Q: What does hybrid DFT (HSE06) give for ZnF2 [C2/m]?
A: The calculated band gap is 6.31 eV.
In experiments on ZnF2 (P42/mnm), the band gap is 7.0 eV.

Q: What does hybrid DFT (HSE06) give for the lithium copper protactinium oxide LiCuPaO4 [Imma]?
A: The calculated band gap is 3.37 eV.

Task: estimate the hybrid DFT (HSE06) result for the gold scandium oxide AuScO2 [P63/mmc].
Answer: calculated band gap 2.97 eV

Q: What does an optimally tuned hybrid with spin-orbit coupling give for the potassium lithium niobium oxide KLi2NbO4 [P3121]?
A: The calculated band gap is 7.41 eV.

Q: What does GW (G0W0@PBEsol) give for zinc blende BAs (-2.4% biaxial strain in the (111) plane)?
A: The calculated band gap is 1.57 eV.
When unstrained BAs (cubic (zinc blende), F-43m) is measured, the band gap is 1.82 eV (single crystal, 300 K, UV-visible absorption).

Q: What does DD-r2SCANH with spin-orbit coupling give for VSrO2N [P4mm]?
A: The calculated band gap is 2.64 eV.

Task: estimate the r2SCAN+rVV10 result for the barium palladium telluride Ba2PdTe4 [Immm].
Answer: calculated band gap 0.00 eV

Q: What does DD-r2SCANH with spin-orbit coupling give for the scandium tungsten oxide Sc2WO6 [P212121]?
A: The calculated band gap is 5.15 eV.